orthorhombic ZrPt (space group Cmcm), wavelength: 633, thickness: 10 by DFT-PBEsol => least plasma energy over polarisations 3.48 eV, ratio of the second-greatest to the greatest of the three principal plasma energies 0.77, reflectance at 633 nm 52 %, plasmonic quality −ε1/ε2 at 633 nm 0.00, lightness L* 76, redness a* 1
rock-salt tantalum monocarbide, (001) plane strained biaxially by +1.6% by DFT-r2SCAN => lowest optical phonon at the zone centre (negative if imaginary) 485.6 cm⁻¹, resistivity from phonons at 300 K (in the basal plane) 29.14 μΩ cm, resistivity from phonons at 300 K (along c) 19.56 μΩ cm, electron-phonon coupling constant λ 1.193, electrons' mean free path at 300 K 2.948 nm [experiment: unstrained TaC (Fm-3m): resistivity = 25 μΩ cm (298 K); unstrained TaC (fcc, Fm-3m): resistivity = 30 μΩ cm (293 K); unstrained TaC (rock salt, Fm-3m): electron–phonon coupling constant = 0.65 (powder, by McMillan's formula, specific heat and Tc with McMillan formula)]
cubic tricesium hexafluoroaluminate, under uniaxial strain of -1% in the [110] direction by DFT-r2SCAN => static dielectric constant 9.0
monoclinic YInTe2Cl2 (space group Pc), ultrathin sheet, thickness of 2 layers by PET-OMat-S+D3(BJ) (machine-learned potential) => cleavage energy 0.22 J/m²
monoclinic CH3SI (space group P21) by rev-vdW-DF2 => formation energy -0.05 eV per atom
rhombohedral ordered Mg0.5Zn0.5Se (space group R-3m) by SevenNet-l3i5 (machine-learned potential) => lowest optical phonon at the zone centre (negative if imaginary) 41.78 cm⁻¹
orthorhombic BaVO3F (space group Pnma) by r2SCANh => calculated least direct gap 4.29 eV, density 4.21 g/cm³
Al2PSb (space group P-4m2), at 2 GPa by SCAN => calculated band gap 0.83 eV
La2Pt3Si (space group P-1) by DFT-r2SCAN => density 11.46 g/cm³, energy above competing phases 34 meV/atom, cohesive energy 6.14 eV/atom, states at Fermi level 0.48 per eV per atom
monoclinic Na2Nb4O11 (space group C2) by DFT-r2SCAN => formation energy -2.79 eV per atom
tetragonal Ba3ZnON2 (space group P4/mmm) by r2SCAN+rVV10 => net magnetic moment 0.00 μB per atom
tetragonal RbCoF4 (space group P4/mmm) by DFT-r2SCAN => volume 15.6 Å³ per atom
1T-SnSSe, ultrathin sheet, layer count 1 by DFT (LDA) => cleavage energy 0.28 J/m²
monoclinic Na4BiNiO6 (space group C2) by r2SCAN+U => density 5.39 g/cm³, energy above competing phases 24 meV/atom
orthorhombic Ba2SrTi3O9 (space group Amm2), (001) plane strained biaxially by +2.4% by PBE+rVV10L => calculated band gap 2.09 eV
CaPt(CN)2 (space group Imma) by DFT-PBE => density 4.71 g/cm³, energy above competing phases 206 meV/atom, cohesive energy 6.00 eV/atom
hexagonal LiPt (space group P-6m2) by DFT-r2SCAN => resistivity times mean free path, ρλ (along c) 33.53 10⁻¹⁶ Ω m²
rhombohedral barium silicofluoride (BaSiF6) (space group R-3m) by DFT-r2SCAN => shear modulus (Hill average) 29.67 GPa, Young's modulus (Hill average) 77.18 GPa, elastic constant C11 115.4 GPa, elastic constant C12 44.30 GPa, elastic constant C13 30.60 GPa
body-centered cubic tantalum metal by DFT (LDA) => Poisson's ratio (Hill average) 0.363, longitudinal speed of sound in a polycrystal 4.294 km/s, transverse speed of sound in a polycrystal 1.993 km/s, elastic Debye temperature 259.3 K [experiment: Poisson's ratio = 0.342 (fiber), longitudinal speed of sound = 4.16 km/s (300 K, Hill average of single-crystal elastic constants), transverse speed of sound = 2036 m/s, or 2.036 km/s (293 K), Debye temperature = 245 K (bcc, 298 K)]
monoclinic BiAlO3 (space group Cm), gap: HSE06, wavelength: 589, thickness: 500 by an independent-particle absorption spectrum (r2SCAN, shifted to HSE06's gap) => calculated height of the onset of absorption above the band gap 0.51 eV, spread of the onset of absorption between polarisations 0.98 eV, absorption coefficient at 589 nm 0.00 per μm, limiting solar efficiency of a film 500 nm thick 0.5 %, refractive index at 589 nm 2.32, birefringence at 589 nm 0.183
orthorhombic Lu2Y2ThIn3 (space group Cmcm) by DFT-r2SCAN => density 8.00 g/cm³, energy above competing phases 17 meV/atom, cohesive energy 4.22 eV/atom, states at Fermi level 0.81 per eV per atom
trigonal CaY2I6 (space group P312) by r2SCAN+rVV10 => density 4.69 g/cm³, cohesive energy 3.71 eV/atom, states at Fermi level 0.411 per eV per atom
trigonal ordered In0.5Ga0.5Se (space group P-3m1), ultrathin sheet, thickness of 4 layers by MACE-MPA-0+D3(BJ) (machine-learned potential) => cleavage energy 0.31 J/m²
tetragonal MoTaW2 (space group P4/mmm) by PET-OMat-S (machine-learned potential) => volume 16.5 Å³ per atom